DFT results

According to PET-MAD-S 1.6 (machine-learned potential), chalcopyrite AgInTe2 (P = 0.5 GPa) has a lowest zone-centre optic mode frequency (negative when imaginary) of 23.82 cm⁻¹. According to DFT-r2SCAN, triclinic Al1 As1 In3 N2 P1 [P1] has a lowest zone-centre optic mode frequency (negative when imaginary) of 82.29 cm⁻¹. According to SevenNet-l3i5 (machine-learned potential), rhombohedral Ge4 Se4 Sn1 Te1 [R3m] ((0001) biaxial strain, ε = +1.5%) has a lowest zone-centre optic mode frequency (negative when imaginary) of 27.41 cm⁻¹. According to DFT-r2SCAN, rhombohedral Cr1 Rb1 S2 [R3m] (+2% (10-10) biaxial strain, out-of-plane dimension fixed) has a lowest zone-centre optic mode frequency (negative when imaginary) of 76.80 cm⁻¹. According to SevenNet-l3i5 (machine-learned potential), Mg3Hf2ZrO9 [Cmmm] has a lowest zone-centre optic mode frequency (negative when imaginary) of -292.4 cm⁻¹. According to DFT-HSE06, SbTe5 [P2/m] (+3% biaxial strain in the (001) plane) has a lowest zone-centre optic mode frequency (negative when imaginary) of -79.64 cm⁻¹. At the DFT-r2SCAN level, monoclinic Al1 Na1 Se2 [C2] (uniaxially strained by +2.4% along [010], zero transverse strain) shows a lowest zone-centre optic mode frequency (negative when imaginary) of 49.71 cm⁻¹, an average high-frequency dielectric constant of 2.791 and a static refractive index n(0) averaged over directions of 1.671. According to PET-OMat-S (machine-learned potential), TaPd2Ni [P4/mmm] (-3.6% biaxial strain in the (001) plane, other dimensions held) has a lowest zone-centre optic mode frequency (negative when imaginary) of 112.3 cm⁻¹. At the DFT-PBEsol level, orthorhombic C2 Si1 Ti1 W2 [Amm2] shows a lowest zone-centre optic mode frequency (negative when imaginary) of 64.78 cm⁻¹. At the DFT-HSE06 level, orthorhombic Ag1 S1 Se1 Y1 [Cmm2] shows a lowest zone-centre optic mode frequency (negative when imaginary) of 36.06 cm⁻¹. At the DFT-r2SCAN level, Li3SbS4 [P-43m] (-0.5% biaxial strain in the (001) plane) shows a lowest zone-centre optic mode frequency (negative when imaginary) of 125.5 cm⁻¹, an average high-frequency dielectric constant of 4.184 and a static refractive index n(0) averaged over directions of 2.046. According to PET-OMat-S (machine-learned potential), rhombohedral Cd4 S1 Se3 [R3m] (+2% (0001) biaxial strain, out-of-plane dimension fixed) has a lowest zone-centre optic mode frequency (negative when imaginary) of 29.82 cm⁻¹. According to DFT-r2SCAN, tetragonal Pd1 Ru7 Si4 [I-42m] (fixed PdPt7Si4 cell) has a lowest zone-centre optic mode frequency (negative when imaginary) of 104.4 cm⁻¹. According to DFT-PBEsol, rhombohedral Cr1 Na2 O4 [R-3] has a lowest zone-centre optic mode frequency (negative when imaginary) of 32.96 cm⁻¹, an average high-frequency dielectric constant of 2.646, a static refractive index n(0) averaged over directions of 1.627 and an optical anisotropy Δn (ne − no) of 0.003. In the lab, Cr1 Na2 O4 (Cmcm) shows a refractive index of 1.788 (powder, at 589 nm, greatest principal value, grain immersion in white light). At the DFT-PBEsol level, orthorhombic Cd6 Pd1 Pt1 Sr2 [Amm2] shows a lowest zone-centre optic mode frequency (negative when imaginary) of 39.85 cm⁻¹. According to DFT-PBEsol, wurtzite ZnS [P63mc] (+6.75% shear strain between [1-100] and [0001]) has a lowest zone-centre optic mode frequency (negative when imaginary) of 68.62 cm⁻¹. At the DFT-HSE06 level, TaPd [P4/nmm] (-1.6% uniaxial strain along [100]) shows a lowest zone-centre optic mode frequency (negative when imaginary) of 137.1 cm⁻¹. At the DFT-HSE06 level, MnOsAl [P4/nmm] shows a lowest zone-centre optic mode frequency (negative when imaginary) of 126.7 cm⁻¹. According to MACE-MPA-0 (machine-learned potential), tetragonal Au1 Cu2 Zn5 [I4/mmm] has a lowest zone-centre optic mode frequency (negative when imaginary) of 66.89 cm⁻¹. According to DFT-PBEsol, monoclinic Hg1 Mo1 O4 [C2/c] (+2.4% [100] uniaxial strain) has a lowest zone-centre optic mode frequency (negative when imaginary) of 61.52 cm⁻¹, an average high-frequency dielectric constant of 5.702 and a static refractive index n(0) averaged over directions of 2.388. At the DFT-PBEsol level, orthorhombic C4 Si3 Ti1 [Pmm2] shows a lowest zone-centre optic mode frequency (negative when imaginary) of 188.9 cm⁻¹, an average high-frequency dielectric constant of 10.26 and a static refractive index n(0) averaged over directions of 3.204. According to DFT-r2SCAN, Cd2BeS2Te [I-4m2] has a lowest zone-centre optic mode frequency (negative when imaginary) of 34.58 cm⁻¹. At the SevenNet-l3i5+D3(BJ) (machine-learned potential) level, rhombohedral Ga1 In6 P7 [R3] shows a lowest zone-centre optic mode frequency (negative when imaginary) of 76.83 cm⁻¹. At the DFT-r2SCAN level, tetragonal Ni4 W1 [I4/mmm] (fixed WRh4 cell) shows a lowest zone-centre optic mode frequency (negative when imaginary) of 62.44 cm⁻¹.